Formula & Space group & Method & Remark & Result & experiment \\
\hline
Rb$_3$NiO$_2$(TeO$_3$) & P-1, triclinic & r2SCAN meta-GGA & - & maximum local magnetic moment 0.70 μ_B; magnetisation μ$_{0M}$ 0.05 T; magnetic energy difference ΔE = E$_{other}$ − E$_{FM}$ (lowest-energy other order) 0.0 meV per magnetic atom & - \\
UIrPtSi$_2$ & P4/nmm, tetragonal & r2SCAN meta-GGA & - & maximum local magnetic moment 2.31 μ_B; magnetisation μ$_{0M}$ 0.00 T; abs(P(E$_F$)) 0.0 %; magnetic energy difference ΔE = E$_{other}$ − E$_{FM}$ (lowest-energy other order) -74.8 meV per magnetic atom & - \\
ZrTi3Mo2 & Cmmm & r2SCAN meta-GGA & - & maximum local magnetic moment 0.58 μ_B; magnetisation μ$_{0M}$ 0.22 T; abs(P(E$_F$)) 20 %; magnetic energy difference ΔE = E$_{other}$ − E$_{FM}$ (lowest-energy other order) 7 meV per magnetic atom & - \\
Cr$_5$ReB$_3$ & Ima2, orthorhombic & r2SCAN meta-GGA & - & maximum local magnetic moment 1.00 μ_B; abs(P(E$_F$)) 1 %; magnetic energy difference ΔE = E$_{other}$ − E$_{FM}$ (lowest-energy other order) -1.5 meV per magnetic atom & - \\
LiGdCl$_4$ & I4$_1$/a, tetragonal & r2SCAN meta-GGA & the magnetic order is undecided & maximum local magnetic moment 6.97 μ_B; magnetisation μ$_{0M}$ 0.59 T; magnetic energy difference ΔE = E$_{other}$ − E$_{FM}$ (lowest-energy other order) 0.0 meV per magnetic atom & - \\
NaRuO$_2$ & C2/m, monoclinic & r²SCAN+rVV10 & - & maximum local magnetic moment 0.65 μ_B; magnetisation μ$_{0M}$ 0.27 T; abs(P(E$_F$)) 100 % & - \\
CoFe$_2$CrO$_6$ & R3, rhombohedral & r²SCAN+U & - & maximum local magnetic moment 3.89 μ_B; magnetisation μ$_{0M}$ 0.36 T; magnetic energy difference ΔE = E$_{other}$ − E$_{FM}$ (lowest-energy other order) -137 meV per magnetic atom & - \\
Li7NiN2 & R-3m & r2SCAN meta-GGA & - & maximum local magnetic moment 0.66 μ_B; magnetisation μ$_{0M}$ 0.00 T; abs(P(E$_F$)) 0.0 %; magnetic energy difference ΔE = E$_{other}$ − E$_{FM}$ (lowest-energy other order) -26 meV per magnetic atom & - \\
Rb$_2$CuFeCl$_6$ & I4/mmm, tetragonal & r²SCAN+U+rVV10 & - & maximum local magnetic moment 3.49 μ_B; magnetisation μ$_{0M}$ 0.15 T & - \\
NpCoP & P-6m2, hexagonal & r2SCAN meta-GGA & - & maximum local magnetic moment 3.54 μ_B; magnetisation μ$_{0M}$ 0.68 T; abs(P(E$_F$)) 92 %; magnetic energy difference ΔE = E$_{other}$ − E$_{FM}$ (lowest-energy other order) 26 meV per magnetic atom & - \\
Gd$_2$TeS$_2$ & P-3m1, trigonal & r²SCAN+D3 & - & maximum local magnetic moment 6.97 μ_B; magnetisation μ$_{0M}$ 0.00 T; magnetic energy difference ΔE = E$_{other}$ − E$_{FM}$ (lowest-energy other order) -3 meV per magnetic atom & - \\
BaFeSi$_2$O$_6$ & P-1, triclinic & r²SCAN+U & - & maximum local magnetic moment 3.44 μ_B; magnetisation μ$_{0M}$ 0.00 T; magnetic energy difference ΔE = E$_{other}$ − E$_{FM}$ (lowest-energy other order) -29 meV per magnetic atom & - \\
Ni(NH3)2Cl2 & Imm2 & r²SCAN+rVV10 & - & maximum local magnetic moment 1.52 μ_B; magnetisation μ$_{0M}$ 0.00 T; magnetic energy difference ΔE = E$_{other}$ − E$_{FM}$ (lowest-energy other order) -93.4 meV per magnetic atom & - \\
CeCo3Al6 & No. 51 & r2SCAN meta-GGA & - & maximum local magnetic moment 0.69 μ_B; magnetisation μ$_{0M}$ 0.10 T; abs(P(E$_F$)) 66 %; magnetic energy difference ΔE = E$_{other}$ − E$_{FM}$ (lowest-energy other order) 2 meV per magnetic atom & - \\
BaCoOS & Cmcm, orthorhombic & r²SCAN+rVV10 & - & maximum local magnetic moment 2.18 μ_B; magnetisation μ$_{0M}$ 0.00 T; magnetic energy difference ΔE = E$_{other}$ − E$_{FM}$ (lowest-energy other order) -128 meV per magnetic atom & ordered moment 2.75 μB (orthorhombic, BaZnSO type, for Co, neutron powder diffraction) \\
Cs$_2$TiVBr$_6$ & P-3m1, trigonal & r²SCAN+U & the magnetic order is undecided & maximum local magnetic moment 2.58 μ_B; magnetisation μ$_{0M}$ 0.00 T; magnetic energy difference ΔE = E$_{other}$ − E$_{FM}$ (lowest-energy other order) 0.0 meV per magnetic atom & - \\
Sc$_4$IrB$_2$As & I4/mcm, tetragonal & r2SCAN meta-GGA & - & maximum local magnetic moment 0.04 μ_B; magnetisation μ$_{0M}$ 0.04 T; abs(P(E$_F$)) 5 % & - \\
Ca2FeMoO6 & No. 146 & r2SCAN meta-GGA & - & maximum local magnetic moment 3.72 μ_B; magnetisation μ$_{0M}$ 0.40 T; abs(P(E$_F$)) 100 %; magnetic energy difference ΔE = E$_{other}$ − E$_{FM}$ (lowest-energy other order) 7 meV per magnetic atom & Ca2FeMoO6 (P21/c): ordered moment 4 μB (for Fe, neutron diffraction); Ca2FeMoO6 (monoclinic double perovskite, P21/c): saturation moment per atom 0.37 μB (ceramic, SQUID magnetometry) \\
ScGa & P4/mmm & r2SCAN meta-GGA & - & maximum local magnetic moment 0.24 μ_B; magnetisation μ$_{0M}$ 0.00 T; abs(P(E$_F$)) 0.0 %; magnetic energy difference ΔE = E$_{other}$ − E$_{FM}$ (lowest-energy other order) -6 meV per magnetic atom & - \\
kieserite-type MnSeO$_4$·H$_2$O & - & r²SCAN+U+rVV10 & - & maximum local magnetic moment 4.22 μ_B; magnetisation μ$_{0M}$ 0.00 T; magnetic energy difference ΔE = E$_{other}$ − E$_{FM}$ (lowest-energy other order) -8 meV per magnetic atom & - \\
Eu$_3$Be$_3$Si$_2$As & P-6m2, hexagonal & r²SCAN+rVV10 & - & maximum local magnetic moment 6.82 μ_B; magnetisation μ$_{0M}$ 1.47 T; abs(P(E$_F$)) 90 %; magnetic energy difference ΔE = E$_{other}$ − E$_{FM}$ (lowest-energy other order) 28 meV per magnetic atom & - \\
MgFeInS$_4$ & P2$_1$/m, monoclinic & r2SCAN meta-GGA & - & maximum local magnetic moment 3.52 μ_B; magnetisation μ$_{0M}$ 0.00 T; magnetic energy difference ΔE = E$_{other}$ − E$_{FM}$ (lowest-energy other order) -187 meV per magnetic atom & - \\
Ni3O4 & Fd-3m & r²SCAN+U & - & maximum local magnetic moment 1.85 μ_B; magnetisation μ$_{0M}$ 0.00 T; abs(P(E$_F$)) 100 % & - \\
BaSrCo$_2$O$_5$ & Pmmm, orthorhombic & r²SCANh & - & maximum local magnetic moment 2.84 μ_B; magnetisation μ$_{0M}$ 0.00 T; magnetic energy difference ΔE = E$_{other}$ − E$_{FM}$ (lowest-energy other order) -329 meV per magnetic atom & - \\
Rb$_2$CuCl$_4$·2H$_2$O & P4$_2$/mnm, tetragonal & r²SCAN+rVV10 & the magnetic order is undecided & maximum local magnetic moment 0.67 μ_B; magnetisation μ$_{0M}$ 0.05 T & - \\
Sr$_4$MnFeN$_4$ & Cm, monoclinic & r2SCAN meta-GGA & - & maximum local magnetic moment 2.58 μ_B; magnetisation μ$_{0M}$ 0.00 T & - \\
GaWCl$_6$ & Pm, monoclinic & r²SCAN+D4 & - & maximum local magnetic moment 1.03 μ_B; magnetisation μ$_{0M}$ 0.00 T & - \\
cotunnite-type MnF2 & Pnma & r²SCAN+U+rVV10 & - & maximum local magnetic moment 4.32 μ_B; magnetisation μ$_{0M}$ 0.00 T; magnetic energy difference ΔE = E$_{other}$ − E$_{FM}$ (lowest-energy other order) -12 meV per magnetic atom & MnF2 (rutile, P42/mnm): ordered moment 5 μB (for Mn) \\
LiCr$_2$F$_6$ & P4$_2$nm, tetragonal & r²SCAN+U & - & maximum local magnetic moment 3.10 μ_B; magnetisation μ$_{0M}$ 0.00 T; magnetic energy difference ΔE = E$_{other}$ − E$_{FM}$ (lowest-energy other order) -1 meV per magnetic atom & - \\
SrFeO$_2$F & Ima2, orthorhombic & r²SCAN+U & - & maximum local magnetic moment 3.79 μ_B; magnetisation μ$_{0M}$ 0.00 T; magnetic energy difference ΔE = E$_{other}$ − E$_{FM}$ (lowest-energy other order) -292 meV per magnetic atom & - \\
Mn(PO$_4$)F & P-1, triclinic & r²SCAN+U & - & maximum local magnetic moment 2.59 μ_B; magnetisation μ$_{0M}$ 0.45 T; magnetic energy difference ΔE = E$_{other}$ − E$_{FM}$ (lowest-energy other order) 3 meV per magnetic atom & - \\
ThMgIn & P-62m, hexagonal & r2SCAN meta-GGA & - & maximum local magnetic moment 0.17 μ_B; magnetisation μ$_{0M}$ 0.00 T; abs(P(E$_F$)) 0.0 %; magnetic energy difference ΔE = E$_{other}$ − E$_{FM}$ (lowest-energy other order) -4.1 meV per magnetic atom & - \\